r²SCAN gives Pt2Zn2Ba2F3 (P4/nmm, tetragonal) a D_calc of 8.20 g/cm^3, a formation energy with respect to competing phases of 79 meV atom⁻¹, a cohesive energy of the solid of 4.68 eV/atom and a N(EF) of 0.25 per eV per atom.
HSE06 gives BiAuBa2 (Fm-3m, cubic) an enthalpy of formation of -0.97 eV/atom.
GGA-PBEsol gives Cd2ZnGe (F-43m) a lowest zone-centre optic mode frequency (negative when imaginary) of 61.47 cm^-1.
r²SCAN gives Ca2RhH6 (P4/mmm) an atomic volume of 10.3 A^3/atom.
HSE06 predicts that AgNa2As (Cmcm, orthorhombic) has a theoretical direct band gap of 1.22 eV, a D_calc of 4.09 g/cm^3 and a formation energy with respect to competing phases of -57 meV atom⁻¹.
HSEsol gives Na2KCl3 (Immm, orthorhombic) (+3% uniaxial strain along [100], other dimensions held) a theoretical energy band gap of 6.17 eV.
GGA-PBEsol gives WC-type MoC (at 5 GPa) a ΔV/V of -1.301 %.
r²SCAN+U+rVV10 predicts that MnOHCl (P63mc, hexagonal) has a D_calc of 3.33 g/cm^3 and a formation energy with respect to competing phases of 6 meV atom⁻¹.
r²SCAN+rVV10 gives HfPbO3 (P4mm, tetragonal) a net magnetic moment μ of 0.00 μB/atom.
r²SCAN+rVV10 gives CsPd5BiS2 (P4/mmm) a D_calc of 8.55 g/cm^3, a formation energy with respect to competing phases of 42 meV atom⁻¹, a cohesive energy of the solid of 4.05 eV/atom and a N(EF) of 0.38 per eV per atom.
r²SCAN predicts that Cs2NaInCl6 (Fm-3m) has a D_calc of 3.46 g/cm^3, a formation energy with respect to competing phases of -18 meV atom⁻¹ and a cohesive energy of the solid of 3.24 eV/atom.
GGA-PBEsol predicts that ordered Ga0.75Al0.25N (Cm, monoclinic) (+1.5% uniaxial strain along [001]) has an a of 11.67 Å, a b of 3.150 Å, a lattice constant c of 5.559 Å, a D_calc of 5.404 g/cm^3, a mean NN distance of 1.925 Å and a shortest Ga nearest-neighbour distance of 1.940 Å.
GGA-PBE gives FeCo2 (Pnma) an atomic volume of 11.3 A^3/atom.
PET-OMat-S (machine-learned potential) predicts that defect chalcopyrite Al2HgS4 has an enthalpy of formation of -0.83 eV/atom.
r²SCAN gives ZnCa2N2 (I4/mmm, tetragonal) a D_calc of 3.61 g/cm^3, a formation energy with respect to competing phases of -120 meV atom⁻¹ and a cohesive energy of the solid of 3.91 eV/atom.
r²SCAN gives Li2MgCl4 (Imma) a D_calc of 2.12 g/cm^3, a formation energy with respect to competing phases of -3 meV atom⁻¹ and a cohesive energy of the solid of 3.55 eV/atom.
GGA-PBE gives Co4YB (P6/mmm, hexagonal) an atomic volume of 12.3 A^3/atom. Experimentally, it has a volume of 12.54 Å³/atom (diffraction).
PET-OMAD-S+D3(BJ) (machine-learned potential) gives a sheet of WSSe (P-3m1) (5 layers) an energy of cleavage of 0.95 J/m2.
r²SCAN predicts that Al4Pa (Cmmm, orthorhombic) has a D_calc of 6.05 g/cm^3, a cohesive energy of the solid of 4.28 eV/atom and a N(EF) of 0.74 per eV per atom.
r²SCAN gives orthorhombic ZnSiN2 (Pna21) a shear modulus G of 127 GPa and an E-modulus of 318 GPa.
PBE+SOC gives zincblende CdTe (F-43m, cubic) (-0.5% biaxial strain in the (001) plane) a theoretical energy band gap of 0.46 eV. As measured, unstrained CdTe (sphalerite, F-43m) has a band gap of 1.5 eV (at Γ).
r²SCAN+U+rVV10 gives VO(OH)2 (Imm2) an enthalpy of formation of -1.78 eV/atom.
PET-OMat-S (machine-learned potential) gives CuRhMo2 (P4mm, tetragonal) an enthalpy of formation of 0.11 eV/atom.
r²SCAN gives YGd15O20Se4 (P3m1, trigonal) an enthalpy of formation of -3.51 eV/atom.